DFT-PBEsol predicts that Sc4In2AlN7 in No. 160 has an electron effective mass m* of 0.47 m₀.
DFT-r2SCAN gives La4Ir2F in Fd-3m a shortest La–F distance of 2.64 angstrom and a shortest La–Ir distance of 2.88 angstrom.
DFT-r2SCAN predicts that BaSn2O3 in No. 15 has an average Bader volume of Ba of 26.0 Å^3, an average Bader volume of Sn of 25.3 Å^3 and an average Bader volume of O of 16.3 Å^3.
Measurements on GeSe (Pnma) find a band gap of 1.0 eV (single crystal, optical absorption). HLE17 gives rock-salt GeSe in Fm-3m a calculated electronic band gap of 0.75 eV.
DFT-r2SCAN predicts that La3RhZn in No. 69 (remark: metallic, and in good metals electrons carry most of the heat) has a Pugh's ratio B/G of 5.81, a compressional wave velocity of 2.96 km s⁻¹, a vt of 1.11 km s⁻¹, an average elastic wave velocity vm of 1.26 km s⁻¹, a θ_Debye of 125 K and a κ_min of 0.32 W/m-K.
DFT-r2SCAN gives SmRh4B4 in No. 137 an average second-order on-site IFC of Sm atoms of 130 N/m, an average second-order on-site IFC of Rh atoms of 202 N/m and an average second-order on-site IFC of B atoms of 139 N/m.
HSE06 with spin–orbit coupling gives Ga4AlSb5 in No. 160 an undoped Seebeck coefficient at 600 K of -401 uV/K and an undoped Seebeck coefficient at 900 K of -281 uV/K.
r2SCAN+rVV10 gives Sr5As2OS in No. 123 a mean phonon frequency ⟨ω⟩ for Sr atoms of 110 cm-1, a mean phonon frequency ⟨ω⟩ for As atoms of 119 cm-1, a mean phonon frequency ⟨ω⟩ for O atoms of 342 cm-1 and a mean phonon frequency ⟨ω⟩ for S atoms of 154 cm-1.
r2SCAN+rVV10 gives PtAl (110) on top of AlGaAs2 (100) [zincblende (110)] (remark: this method failed a lab check: work of separation) an interfacial work of separation of 2.14 J m-2.
r2SCAN with spin–orbit coupling predicts that valence-band holes in Ba3W2O9 in No. 166 has a thermopower S with 1e+18 carriers/cm³ at 300 K of 782 uV/K, a thermopower S with 1e+19 carriers/cm³ at 300 K of 584 uV/K, a thermopower S with 1e+20 carriers/cm³ at 300 K of 386 uV/K and a thermopower S with 1e+21 carriers/cm³ at 300 K of 190 uV/K.
r2SCAN+rVV10 with HSE06 band edges gives a S vacancy in HfS2 in No. 194 (remark: further charges may be stable) a transition level ε(2+/+) measured from the VBM of 1.56 eV and a transition level ε(2+/+) measured down from the CBM of 0.32 eV.
DFT-r2SCAN gives Cs2CuP in No. 63 a ρ of 4.53 g cm⁻³, an energy relative to competing phases of -26 meV per atom and a cohesive energy of the solid of 2.56 eV per atom.
DFT-r2SCAN gives CaTi2Pd9 in No. 123 an ωp of 3.08 eV, an rms band velocity at the Fermi level of 3.38 ×10⁵ m/s, a ρ0 × λ of 21.0 ×10⁻¹⁶ Ω m², a ħω_p,min of 2.83 eV, a Drude plasma energy (maximum over directions) of 3.20 eV and a best-axis ρλ of 19.6 ×10⁻¹⁶ Ω m².
r2SCAN+rVV10 predicts that Fm-3m BaSe(100) on P42/mnm ZnSb2O6(100) has an interfacial work of separation of 0.93 J m-2, a shortest interfacial contact distance of 2.49 angstrom and an interfacial dipole of -2.55 eV.
DFT-r2SCAN predicts that La2Zn3In3 in Pmmm (remark: metallic, and in good metals electrons carry most of the heat) has a Pugh's ratio B/G of 1.84, a compressional wave velocity of 3.67 km s⁻¹, a vt of 2.06 km s⁻¹, an average elastic wave velocity vm of 2.29 km s⁻¹, a θ_Debye of 235 K and a κ_min of 0.51 W/m-K.
r2SCAN+rVV10 gives Ta2C (01-11) on top of LaCd (110) an interfacial work of separation of 2.65 J m-2, a shortest interfacial contact distance of 2.63 angstrom and a contact potential difference V_CPD of 1.32 eV.
r2SCAN+rVV10 with HSE06 band edges predicts that Ni(001) on CeO2(111) (fluorite structure) has a Schottky barrier Φn of 0.83 eV.
DFT-r2SCAN predicts that Li3AlH6 in No. 148 has a one-dimensional rms displacement of Li atoms at 298 K of 0.133 angstrom, a one-dimensional rms displacement of Al atoms at 298 K of 0.095 angstrom and a one-dimensional rms displacement of H atoms at 298 K of 0.159 angstrom.
DFT-HSE06 gives Pb5CdSeTe5 in No. 156 (ε_biax = -0.8% in the (0001) plane) a lattice constant a of 4.480 angstrom, a cell parameter along the c axis of 22.28 angstrom, a ρ of 7.996 g cm⁻³, an average nearest-neighbour interatomic distance of 3.132 angstrom, a shortest Pb nearest-neighbour distance of 3.064 angstrom and a d_max from Pb to its first coordination shell of 3.296 angstrom.
r2SCAN+rVV10 gives 12R-PbI2 a 6s-projected electron count per Pb site in the occupied bands of 2.0, a Pb 6s-band center vs. VBM (occupied states) of -6.91 eV, a 6p-projected electron count per Pb site in the occupied bands of 1.6, a 5p-projected electron count per I site in the occupied bands of 5.3 and an I 5p-band center vs. VBM (occupied states) of -1.56 eV.
DFT-r2SCAN predicts that Ti2Fe2RhIrGa2 in No. 115 has a maximum integrated spin magnetization within an atomic sphere of 0.80 Bohr magnetons.
DFT-r2SCAN gives Ni3Pd4 in No. 12 a shortest Ni–Pd distance of 2.59 angstrom.
DFT-HSE06 predicts that Cu3Au-type PtCu3 (ε_biax = +1.2% in the (001) plane) (remark: without LO-TO splitting) has a highest phonon wavenumber at q = 0 (without LO–TO splitting) of 224 cm-1.
r2SCAN+rVV10 predicts that SmB6O8[B(OH)3](OH)5 in P-1 has a stiffness coefficient c45 of -0.5 GPa, a stiffness coefficient c46 of 3.7 GPa and a stiffness coefficient c56 of 4.8 GPa.